Calculated properties

MACE-MPA-0 (machine-learned potential) predicts that CrGeS2 (space group R-3m) (in the CrSnS2 lattice) (remark: without LO-TO splitting) has a highest Γ-point phonon frequency of 303 cm-1. SevenNet-0 (machine-learned potential) gives Au2Cu3 (space group I4/mmm) (at 3 GPa) (remark: without LO-TO splitting) a highest Γ-point phonon frequency of 189 cm-1. HSE06+D3(BJ) gives In2Sb2S3Se3 (space group R3m) (remark: without LO-TO splitting) a highest Γ-point phonon frequency of 290 cm-1. When ZnTe (zinc blende, F-43m) is measured, the highest zone-centre phonon is 177 cm⁻¹ (single crystal, 300 K, off-resonance Raman). r2SCAN+rVV10 gives wurtzite ZnTe (space group P63mc) (remark: without LO-TO splitting) a highest Γ-point phonon frequency of 182 cm-1. Experimentally, SrRu2O6 (P-31m) has a highest zone-centre phonon of 632.5 cm⁻¹ (layered hexagonal, Ru honeycomb, powder, 300 K, polarized Raman). DFT-r2SCAN predicts that SrRu2O6 (space group P-31m) (remark: without LO-TO splitting) has a highest Γ-point phonon frequency of 668 cm-1. HSE12+SOC predicts that AlB2-type ZrB2 ([11-20]–[1-100] shear strain: +2.25%) (remark: without LO-TO splitting) has a highest Γ-point phonon frequency of 842 cm-1. r2SCANh gives Mg3ZnSi3As6Se (space group R3) (remark: without LO-TO splitting) a highest Γ-point phonon frequency of 407 cm-1. DFT-r2SCAN predicts that BaAu2Sn2 (space group P4/nmm) (remark: has imaginary modes; without LO-TO splitting) has a highest Γ-point phonon frequency of 147 cm-1.